Within r2SCAN meta-GGA, ZrNb2Mn9 [R-3m] is found to have an energy of cohesion of 3.98 eV atom⁻¹, a D(EF) of 0.61 per eV per atom, a γ_band of 17.2 mJ/(mol K²) and a ρ of 7.14 g/cm³.

AuPd [I4₁/amd] (at the lattice parameters of AuCu) was studied in PBEsol+DMFT, where its electronic heat capacity coefficient equals 2.076 mJ/(mol K²).

In the lab, Cu2ZnSnS4 (I-4) shows a heat capacity of 190 J/(mol K) (polycrystal, 295 K, relaxation calorimetry). Within r2SCAN meta-GGA, Cu₂ZnSnS₄ [I4̄2m] is found to have a CV at 50 K of 56.0 J/(mol K), a CV at 100 K of 110.4 J/(mol K), a CV at 200 K of 164.0 J/(mol K), a CV at 298 K of 181.6 J/(mol K), a CV at 600 K of 195.2 J/(mol K) and a CV at 1000 K of 197.6 J/(mol K).

Within r2SCAN meta-GGA, Ta₄Nb₅Pt₂ [C2/m] is found to have a distance to the convex hull of 77 meV atom⁻¹, an energy of cohesion of 7.14 eV atom⁻¹, a D(EF) of 0.68 per eV per atom, a γ_band of 17.6 mJ/(mol K²), a ρ of 13.69 g/cm³ and a formation energy with SOC of -0.293 eV atom⁻¹.

cubic ZrV₂O₇ [Pa3̄] was studied in r2SCAN meta-GGA, where its CV at 50 K equals 39 J/(mol K), its CV at 100 K equals 88 J/(mol K), its CV at 200 K equals 151 J/(mol K), its CV at 298 K equals 184 J/(mol K), its CV at 600 K equals 226 J/(mol K) and its CV at 1000 K equals 240 J/(mol K).

Within r2SCAN meta-GGA, Cu₂HfTe₃ [C2/m] is found to have a CV at 50 K of 66.0 J/(mol K), a CV at 100 K of 115.8 J/(mol K), a CV at 200 K of 139.8 J/(mol K), a CV at 298 K of 145.2 J/(mol K), a CV at 600 K of 148.2 J/(mol K) and a CV at 1000 K of 149.4 J/(mol K).

Within r2SCAN meta-GGA, Sc12MgCo5 [Immm] is found to have a distance to the convex hull of 48 meV atom⁻¹, an energy of cohesion of 4.23 eV atom⁻¹, a D(EF) of 0.82 per eV per atom, a γ_band of 34.7 mJ/(mol K²) and a ρ of 4.01 g/cm³.

Within r2SCAN meta-GGA, W₂MnB₂ [Immm] is found to have a distance to the convex hull of 50 meV atom⁻¹, an energy of cohesion of 6.69 eV atom⁻¹, a D(EF) of 0.46 per eV per atom, a γ_band of 5.45 mJ/(mol K²), a ρ of 14.03 g/cm³ and a formation energy with SOC of -0.367 eV atom⁻¹.

Within r2SCAN meta-GGA, La₃CoSn₇ [Amm2] is found to have a distance to the convex hull of 7 meV atom⁻¹, an energy of cohesion of 4.18 eV atom⁻¹, a D(EF) of 0.39 per eV per atom, a γ_band of 10.1 mJ/(mol K²), a ρ of 7.38 g/cm³ and a formation energy with SOC of -0.600 eV atom⁻¹.

BeScAlTiO6 [Pna21] was studied in r²SCAN, harmonic, at constant volume, where its CV(298 K) from r2SCAN harmonic phonons equals 168 J/(mol K).

Within r2SCAN meta-GGA, LiRu₂Ga₃ [Cmmm] is found to have a distance to the convex hull of 11 meV atom⁻¹, an energy of cohesion of 4.17 eV atom⁻¹, a D(EF) of 0.32 per eV per atom, a γ_band of 4.56 mJ/(mol K²) and a ρ of 8.47 g/cm³.

Within PBEsol+DMFT, a TiZn₃(0001) slab [P6₃/mmc] (4.3 Å thick film) is found to have an electronic heat capacity coefficient of 5.264 mJ/(mol K²).

Within PBEsol+DMFT, Ni₈In [I4/mmm] is found to have an electronic heat capacity coefficient of 103.68 mJ/(mol K²).

Within r2SCAN meta-GGA, Au₅ZnGa [Cmcm] is found to have a distance to the convex hull of 23 meV atom⁻¹, an energy of cohesion of 3.19 eV atom⁻¹, a D(EF) of 0.27 per eV per atom, a γ_band of 4.48 mJ/(mol K²), a ρ of 15.34 g/cm³ and a formation energy with SOC of -0.134 eV atom⁻¹.

Within PBEsol+DMFT, SmNiO3 [Pm-3m] is found to have an electronic heat capacity coefficient of 6.750 mJ/(mol K²).

Within r2SCAN meta-GGA, ZnAuF5 [P-1] is found to have a S_vib(50 K) of 23.8 J/(mol K), a S_vib(100 K) of 65.8 J/(mol K), a S_vib(200 K) of 139.3 J/(mol K), a S_vib(298 K) of 193.9 J/(mol K), a S_vib(600 K) of 305.2 J/(mol K) and a S_vib(1000 K) of 391.3 J/(mol K).

Within r2SCAN meta-GGA, Ca₂RhCu [Amm2] is found to have a distance to the convex hull of 44 meV atom⁻¹, an energy of cohesion of 3.64 eV atom⁻¹, a D(EF) of 0.37 per eV per atom, a γ_band of 3.44 mJ/(mol K²) and a ρ of 4.49 g/cm³.

Within r2SCAN meta-GGA, Ti12CuAl3 [P4/mmm] is found to have a distance to the convex hull of 44 meV atom⁻¹, an energy of cohesion of 4.63 eV atom⁻¹, a D(EF) of 0.88 per eV per atom, a γ_band of 33.3 mJ/(mol K²) and a ρ of 4.56 g/cm³.

Within r2SCAN meta-GGA, Pd₄InSb [Pnma] is found to have a distance to the convex hull of 31 meV atom⁻¹, an energy of cohesion of 4.04 eV atom⁻¹, a D(EF) of 0.25 per eV per atom, a γ_band of 3.54 mJ/(mol K²), a ρ of 10.66 g/cm³ and a formation energy with SOC of -0.477 eV atom⁻¹.

Sr3La2N4 [C2/m] was studied in r2SCAN meta-GGA, where its distance to the convex hull equals 60 meV atom⁻¹, its energy of cohesion equals 4.60 eV atom⁻¹, its D(EF) equals 0.09 per eV per atom, its γ_band equals 1.98 mJ/(mol K²) and its ρ equals 5.09 g/cm³.

Within PBEsol+DMFT, ScTiGa [P4/nmm] is found to have an electronic heat capacity coefficient of 10.917 mJ/(mol K²).

Within PBEsol+DMFT, FeNi₂Te₄ [C2/m] (at 5 GPa) is found to have an electronic heat capacity coefficient of 18.473 mJ/(mol K²).

Within r2SCAN meta-GGA, Co₂Ni₅Pt₅ [C2/m] is found to have a distance to the convex hull of 19 meV atom⁻¹, an energy of cohesion of 5.20 eV atom⁻¹, a D(EF) of 0.85 per eV per atom, a γ_band of 23.9 mJ/(mol K²), a ρ of 15.02 g/cm³ and a formation energy with SOC of -0.102 eV atom⁻¹.

NbMo [Cmmm] was studied in r2SCAN meta-GGA, where its lowest zone-center optical phonon frequency (negative if imaginary) equals 197.5 cm⁻¹, its orientation-averaged linear thermal expansion coefficient αL(300 K) equals 5.790 ×10⁻⁶ K⁻¹, its overall Grueneisen parameter (T = 300 K) equals 1.653, its heat capacity Cp at 300 K equals 47.76 J/(mol K) and its S(298.15 K) equals 59.08 J/(mol K).

TiVO₄ [I4₁md] was studied in PBEsol+DMFT, where its electronic heat capacity coefficient equals 42.942 mJ/(mol K²).

amorphous Si66Zr22Al12 oxynitride with 66% N was studied in r²SCAN+rVV10 (remark: a learned potential made the glass), where its phonon entropy Sph (T = 300 K) equals 1.55 k_B per atom and its ZPE equals 98.8 meV atom⁻¹.

CrCo₆Sn [P4/mmm] was studied in PBEsol+DMFT, where its electronic heat capacity coefficient equals 38.376 mJ/(mol K²).

a-(HfO₂)₀.₅₃₃(SrO)₀.₂₄₄(La₂O₃)₀.₁₁₁(BaO)₀.₁₁₁ was studied in r²SCAN+rVV10 (remark: a learned potential made the glass), where its phonon entropy Sph (T = 300 K) equals 2.95 k_B per atom and its ZPE equals 56.7 meV atom⁻¹.

Within r2SCAN meta-GGA, a-Ni₅₅Zr₂₆W₉N₁₀ (at.%) (remark: a learned potential made the glass) is found to have a total DOS at the Fermi level of 0.67 per eV per atom and a bare band specific-heat coefficient γb of 1.9 ×10⁻⁴ k_B/K per atom.

Cu₂ZnSnTe₂Se₂ [C2] was studied in r²SCAN+rVV10, where its S_vib(50 K) equals 50.4 J/(mol K), its S_vib(100 K) equals 129.6 J/(mol K), its S_vib(200 K) equals 244.8 J/(mol K), its S_vib(298 K) equals 320.0 J/(mol K), its S_vib(600 K) equals 456.0 J/(mol K) and its S_vib(1000 K) equals 557.6 J/(mol K).

Ba₃Sc₂Cr₂As₂O₅ [I4/mmm] was studied in r2SCAN meta-GGA, where its distance to the convex hull equals 0.0 meV atom⁻¹, its energy of cohesion equals 5.43 eV atom⁻¹, its D(EF) equals 0.32 per eV per atom, its γ_band equals 10.6 mJ/(mol K²) and its ρ equals 5.52 g/cm³.

Within r2SCAN meta-GGA, YIrSn [Pnma] is found to have a distance to the convex hull of 0.0 meV atom⁻¹, an energy of cohesion of 5.74 eV atom⁻¹, a D(EF) of 0.47 per eV per atom, a γ_band of 3.36 mJ/(mol K²), a ρ of 10.43 g/cm³ and a formation energy with SOC of -0.898 eV atom⁻¹.